First-principles data

crystal  space group  system  functional  remark  result  measured
alpha-aluminum fluoride (AlF3)  #167  -  r²SCAN  -  orientation-averaged linear thermal expansion coefficient αL(300 K) 17.43 10⁻⁶/K; linear thermal expansion coefficient perpendicular to the c axis at 300 K 25.36 10⁻⁶/K; CTE ∥ c at 300 K 1.549 10⁻⁶/K; mean Gruneisen parameter ⟨γ⟩ (300 K) 0.708; isobaric heat capacity at 300 K 74.08 J/(mol K); entropy at 298.15 K 64.24 J/(mol K)  heat capacity = 75.1 J/(mol K) (298 K), standard entropy = 66.23 J/(mol K) (298 K)
monoclinic CuCaBaO3  #12  -  r²SCAN  -  CV,m at 50 K 23.4 J/(mol K); CV,m at 100 K 63.6 J/(mol K); CV,m at 200 K 109.8 J/(mol K); CV,m at 298 K 128.4 J/(mol K); CV,m at 600 K 144.0 J/(mol K); CV,m at 1000 K 147.6 J/(mol K)  -
monoclinic Zn4AuPd  #12  -  r²SCAN  -  formation energy relative to the convex hull 101 meV atom⁻¹; cohesive energy of the solid 2.46 eV per atom; electronic DOS g(EF) 0.36 per eV per atom; band value of the electronic specific heat coefficient 5.10 mJ/(mol K²); density ρ 10.04 g/cc; SOC-corrected formation energy -0.233 eV per atom  -
CaSnB2S6  R-3  -  r²SCAN  -  phonon entropy at 50 K 27 J/(mol K); phonon entropy at 100 K 85 J/(mol K); phonon entropy at 200 K 185 J/(mol K); phonon entropy at 298 K 261 J/(mol K); phonon entropy at 600 K 415 J/(mol K); phonon entropy at 1000 K 537 J/(mol K)  -
rhombohedral Ni3Li2Si  #166  -  PBEsol+DMFT  -  Sommerfeld constant 8.214 mJ/(mol K²)  -
cubic Cd3HgS4  #215  -  r2SCAN+rVV10, harmonic  -  upper-to-lower edge frequency ratio of the lowest phonon band gap (r2SCAN, 1 if no gap) 1.59; vibrational zero-point energy at the r²SCAN level 31.4 meV atom⁻¹; r²SCAN-calculated S_vib at 298 K 307.2 J/(mol K)  -
Ti3Ir2Pt  P4/mmm  -  PBEsol+DMFT  -  Sommerfeld constant 17.574 mJ/(mol K²)  -
tetragonal Zn2Pt9Mn  #123  -  r²SCAN  -  formation energy relative to the convex hull 0.0 meV atom⁻¹; cohesive energy of the solid 5.19 eV per atom; electronic DOS g(EF) 0.77 per eV per atom; band value of the electronic specific heat coefficient 21.7 mJ/(mol K²); density ρ 18.13 g/cc; SOC-corrected formation energy -0.394 eV per atom  -
tetragonal V2HfH4  #88  -  r²SCAN  -  formation energy relative to the convex hull 38 meV atom⁻¹; cohesive energy of the solid 3.93 eV per atom; electronic DOS g(EF) 0.44 per eV per atom; band value of the electronic specific heat coefficient 7.21 mJ/(mol K²); density ρ 8.33 g/cc; SOC-corrected formation energy -0.350 eV per atom  -
DyCoSn2  P-1  -  r²SCAN  -  formation energy relative to the convex hull 92 meV atom⁻¹; electronic DOS g(EF) 0.29 per eV per atom; band value of the electronic specific heat coefficient 2.72 mJ/(mol K²); density ρ 8.69 g/cc; net non-4f magnetic moment 0.00 μB per formula unit; SOC-corrected formation energy -0.385 eV per atom  -
orthorhombic Nb5B6  #65  -  r²SCAN  -  formation energy relative to the convex hull 0.0 meV atom⁻¹; cohesive energy of the solid 7.14 eV per atom; electronic DOS g(EF) 0.27 per eV per atom; band value of the electronic specific heat coefficient 6.9 mJ/(mol K²); density ρ 7.40 g/cc  -
monoclinic Ga4Ni2Ca3  #12  -  r²SCAN  -  formation energy relative to the convex hull 69 meV atom⁻¹; cohesive energy of the solid 3.45 eV per atom; electronic DOS g(EF) 0.55 per eV per atom; band value of the electronic specific heat coefficient 11.61 mJ/(mol K²); density ρ 4.72 g/cc  -
monoclinic PdNi3Si4  #11  -  r²SCAN  -  formation energy relative to the convex hull 32 meV atom⁻¹; cohesive energy of the solid 5.05 eV per atom; electronic DOS g(EF) 0.27 per eV per atom; band value of the electronic specific heat coefficient 5.12 mJ/(mol K²); density ρ 6.48 g/cc  -
tetragonal Bi2Sc2Sr2P  #139  -  r2SCAN+rVV10  -  formation energy relative to the convex hull 33 meV atom⁻¹; cohesive energy of the solid 4.17 eV per atom; electronic DOS g(EF) 0.70 per eV per atom; band value of the electronic specific heat coefficient 11.55 mJ/(mol K²); density ρ 5.67 g/cc; SOC-corrected formation energy -1.158 eV per atom  -
trigonal Ti4Ni15O24  #164  -  r2SCAN+U, quasi-harmonic to first order, at constant pressure, with the electrons' part, if any  -  r2SCAN+U isobaric heat capacity at 300 K 830 J/(mol K)  -
orthorhombic MoTi2  #63  -  PBEsol+DMFT  -  Sommerfeld constant 10.494 mJ/(mol K²)  -
ScCo2Sn  Fm-3m  -  PBEsol+DMFT  -  Sommerfeld constant 37.188 mJ/(mol K²)  -
TaMoAu  Cmmm  -  PBEsol+DMFT  -  Sommerfeld constant 5.571 mJ/(mol K²)  -
monoclinic EuSO4Cl  #14  -  r²SCAN  -  formation energy relative to the convex hull 0.0 meV atom⁻¹; cohesive energy of the solid 4.69 eV per atom; electronic DOS g(EF) 0.43 per eV per atom; band value of the electronic specific heat coefficient 7.07 mJ/(mol K²); density ρ 4.46 g/cc  -
tetragonal Zn4CdO5  #119  -  r²SCAN  -  CV,m at 50 K 47 J/(mol K); CV,m at 100 K 96 J/(mol K); CV,m at 200 K 166 J/(mol K); CV,m at 298 K 202 J/(mol K); CV,m at 600 K 236 J/(mol K); CV,m at 1000 K 244 J/(mol K)  -
monoclinic ScLaGe2O7  #5  -  r²SCAN  -  CV,m at 50 K 33 J/(mol K); CV,m at 100 K 89 J/(mol K); CV,m at 200 K 164 J/(mol K); CV,m at 298 K 205 J/(mol K); CV,m at 600 K 251 J/(mol K); CV,m at 1000 K 265 J/(mol K)  -
triclinic NbTaCN  #2  -  PBEsol+DMFT  -  Sommerfeld constant 3.208 mJ/(mol K²)  -
tetragonal BiNi2Ho5  #140  -  r²SCAN  4f levels left out  formation energy relative to the convex hull 17 meV atom⁻¹; electronic DOS g(EF) 0.79 per eV per atom; band value of the electronic specific heat coefficient 14.96 mJ/(mol K²); density ρ 9.88 g/cc; SOC-corrected formation energy -0.508 eV per atom  -
orthorhombic Pd4YLa  #63  -  r2SCAN, harmonic, at constant volume  -  harmonic heat capacity CV at 298 K (r2SCAN) 145.2 J/(mol K)  -
alpha-copper(II) orthovanadate (Cu3V2O8)  #2  element: O  harmonic phonons (r2SCAN+U, with PBEsol+U's Born charges)  -  high-to-low edge ratio of the lowest vibrational band gap in r2SCAN with a Hubbard U correction (1 if no gap exists) 1.04; phonon zero-point energy EZP from r2SCAN with a Hubbard U correction 70.6 meV atom⁻¹; r2SCAN+U vibrational entropy S_vib at 298 K 263 J/(mol K); CV at 298 K (harmonic, r²SCAN+U) 240 J/(mol K); average vibrational frequency of O atoms (r2SCAN+U) 444 1/cm; r2SCAN+U mean force constant of O 244 N/m  -
tetragonal Zn2Au2Y  #139  -  r²SCAN  -  formation energy relative to the convex hull 16 meV atom⁻¹; cohesive energy of the solid 3.38 eV per atom; electronic DOS g(EF) 0.42 per eV per atom; band value of the electronic specific heat coefficient 4.95 mJ/(mol K²); density ρ 10.6 g/cc; SOC-corrected formation energy -0.623 eV per atom  -
orthorhombic Au3GeBi  #74  -  r²SCAN  -  formation energy relative to the convex hull 77 meV atom⁻¹; cohesive energy of the solid 3.21 eV per atom; electronic DOS g(EF) 0.32 per eV per atom; band value of the electronic specific heat coefficient 3.70 mJ/(mol K²); density ρ 13.28 g/cc; SOC-corrected formation energy 0.082 eV per atom  -
Hf2TaRh  P4/mmm  -  r²SCAN  -  formation energy relative to the convex hull 32 meV atom⁻¹; cohesive energy of the solid 6.98 eV per atom; electronic DOS g(EF) 0.69 per eV per atom; band value of the electronic specific heat coefficient 6.52 mJ/(mol K²); density ρ 14.41 g/cc; SOC-corrected formation energy -0.457 eV per atom  -
rhombohedral AlInO3  #161  -  GGA-PBEsol  -  wavenumber of the lowest-lying optical phonon at the Brillouin zone centre (negative if imaginary) 145.0 1/cm; direction-averaged optical dielectric constant 4.213; orientation-averaged linear thermal expansion coefficient αL(300 K) 5.633 10⁻⁶/K; mean Gruneisen parameter ⟨γ⟩ (300 K) 0.994; isobaric heat capacity at 300 K 92.05 J/(mol K); entropy at 298.15 K 80.10 J/(mol K)  -
MoSi2-type Al2Fe  -  -  PET-OMAD-S (machine-learned potential)  -  wavenumber of the lowest-lying optical phonon at the Brillouin zone centre (negative if imaginary) 258.9 1/cm; orientation-averaged linear thermal expansion coefficient αL(300 K) 11.21 10⁻⁶/K; linear thermal expansion coefficient perpendicular to the c axis at 300 K 13.65 10⁻⁶/K; CTE ∥ c at 300 K 6.343 10⁻⁶/K; mean Gruneisen parameter ⟨γ⟩ (300 K) 1.738; isobaric heat capacity at 300 K 65.10 J/(mol K)  Al2Fe (phase not stated): linear thermal expansion coefficient = 11.2 10⁻⁶/K (293 K)
monoclinic Nb2Se3  #11  -  r²SCAN  -  formation energy relative to the convex hull 38 meV atom⁻¹; cohesive energy of the solid 5.09 eV per atom; electronic DOS g(EF) 0.40 per eV per atom; band value of the electronic specific heat coefficient 4.70 mJ/(mol K²); density ρ 6.80 g/cc  Sommerfeld coefficient = 9.95 mJ/(mol K²) (by relaxation calorimetry, on a flux-grown single crystal), density = 7.012 g/cm³ (Mo2S3 type, X-ray density, X-ray diffraction)
Sr2PtAgSn2  Pmc21  -  r²SCAN  -  formation energy relative to the convex hull 38 meV atom⁻¹; cohesive energy of the solid 3.83 eV per atom; electronic DOS g(EF) 0.49 per eV per atom; band value of the electronic specific heat coefficient 6.96 mJ/(mol K²); density ρ 7.70 g/cc; SOC-corrected formation energy -0.709 eV per atom  -